Formula & Space group & Case & Functional & Remark & Computed band gap [eV] & expt. \\
\hline
zinc-blende aluminum phosphide & F-43m & - & GW (G0W0 from PBE) & - & 2.4 & band gap 2.45 eV (300 K, indirect absorption edge) \\
Zn2STe & P-4m2 & - & DFT-PBEsol & - & 0.9 & ZnS0.5Te0.5 (alloy): band gap 2.36 eV \\
LiAgCrF6 & C2 & - & r2SCAN+U & - & 0.2 & - \\
KVO3 & Pbcm & - & DD-r2SCANH & - & 6.3 & band gap 3.1 eV (powder, 295 K, diffuse reflectance) \\
BaBe2N2 & I4/mcm & - & DFT-HSE06 & - & 2.3 & - \\
PbZn2SnO6 & R3 & - & DFT-HSE06 & - & 2.2 & - \\
Sr2ScTaO6 & C2/m & - & DFT-HSE06 & - & 5.0 & - \\
KTiF5 & P4/m & - & DFT-HSE06 & - & 6.2 & - \\
CaZr2S3 & P-3m1 & - & r2SCAN+rVV10 & - & 0.0 & - \\
CdIn4I6 & P4/mnc & - & r2SCAN+rVV10 & - & 1.6 & - \\
Y5IrTe4 & R-3m & - & r2SCAN+rVV10 & - & 0.0 & - \\
zinc-blende ZnS & F-43m & - & HSE06@PBE & - & 3.4 & band gap 3.6 eV (sphalerite) \\
rock-salt sodium fluoride & - & at a pressure of 3 GPa & B3LYP & - & 9.0 & NaF (NaCl structure, Fm-3m) at ambient pressure: band gap 11.6 eV \\
CuAuClI & Pmm2 & - & DFT-PBEsol & - & 0.0 & - \\
wurtzite HgS & P63mc & - & PBE0 & - & 0.8 & HgS (α (cinnabar, hexagonal), P3121): band gap 2.0 eV \\
tetragonal perovskite lead titanate & - & - & PBE0 & - & 4.0 & - \\
Zr4ReGa3 & I4/mcm & - & DFT-PBE & - & 0.0 & - \\
Na2LuScO4 & P2/m & - & DFT-HSE06 & - & 5.8 & - \\
TaNb2N3 & P-62m & - & WC & - & 0.0 & - \\
SrPbTi2O6 & P4/mmm & P4/mmm-type order, 33% pairs of dissimilar atoms & WC & doubtful: the cell's symmetry or starting geometry may have kept it from a lower structure & 1.9 & Pb0.5Sr0.5TiO3 (alloy): optical gap 3.55 eV (film) \\
SrHgO2 & R-3m & - & DFT-r2SCAN & - & 2.9 & - \\
KAgCrO4 & Cmcm & - & r2SCAN+rVV10 & - & 1.6 & - \\
YSnSbO6 & Pna21 & - & DFT-HSE06 & - & 4.2 & - \\
Ga3AlO6 & R3 & - & DFT-HSE06 & - & 5.3 & Al0.5Ga1.5O3 (alloy, monoclinic beta, C2/m): band gap 5.15 eV (film, XPS energy loss onset) \\
Li2BiInS4 & P2/m & - & DFT-r2SCAN & - & 1.4 & - \\
KNa7Be4I16 & P-1 & - & DFT-HSE06 & - & 5.0 & - \\
KBa2GaSe4 & I-42m & start: HSE06 & GW (G0W0 from HSE06) & - & 3.7 & - \\
Ba2FeSiO6 & P21 & - & DFT-r2SCAN & - & 1.1 & - \\
L12 HfIr3 & - & +2.4% equibiaxial strain in (001) & DFT (LDA) & - & 0.0 & - \\
L10 platinum manganese & - & ε_biax = +3% in the (001) plane, all other strains zero & DFT-PBE & - & 0.0 & unstrained MnPt (P4/mmm): band gap 0 eV (metallic, no gap) \\
Ba5Sb4 & Cmce & - & r2SCAN+rVV10 & - & 0.5 & - \\
cubic boron arsenide & F-43m & -0.75% axial strain in the [110] direction & HSE06@PBE & - & 1.7 & unstrained BAs (zincblende, F-43m): band gap 1.82 eV \\